DFT results

Formula; Symmetry; Theory; Remark; Formation enthalpy [eV atom⁻¹]; experiment
A15 IrNb3; -; DFT-r2SCAN; -; -0.49; -
Cd4SSe2Te; P4mm; rMS-RPBEl; doubtful: it includes the strain energy of another functional's geometry; -0.33; -
NiCu4Al5; C2/m; DFT-r2SCAN; -; -0.31; -
Cu2SiS2Se; Imm2; DFT-r2SCAN; -; -0.50; -
D024 Pd3Zr; -; LAK; -; -0.70; formation enthalpy -338 kJ/mol
LiGe3SbTe5; R3m; r2SCAN+rVV10; -; -0.22; -
Ta3Sr2KO10; P4/mmm; DFT-r2SCAN; -; -3.17; -
Pb3Y5; P63/mcm; DFT-HSE06; -; -0.74; formation enthalpy -535.2 kJ/mol, or -0.6934 eV/atom (direct isoperibol calorimetry)
NbFeLi4Po2O12; P1; DFT-r2SCAN; -; -1.69; -
Au2InSb; R-3m; optB86b-vdW; -; -0.08; -
Ag3CuSb3Se8; R-3m; DFT-r2SCAN; -; -0.16; -
PtPd3Ba4; Pmm2; DFT-r2SCAN; -; -0.65; -
AlMnF7; C2221; r2SCAN+U; -; -3.04; -
AlTlZnSeTe3; P1; r2SCAN+SOC; -; -0.48; -
SnMgCu4; C2/m; BEEF-vdW; doubtful: it includes the strain energy of another functional's geometry; 0.00; -
Al2Te2Se; Imm2; r2SCAN+rVV10; -; -0.67; -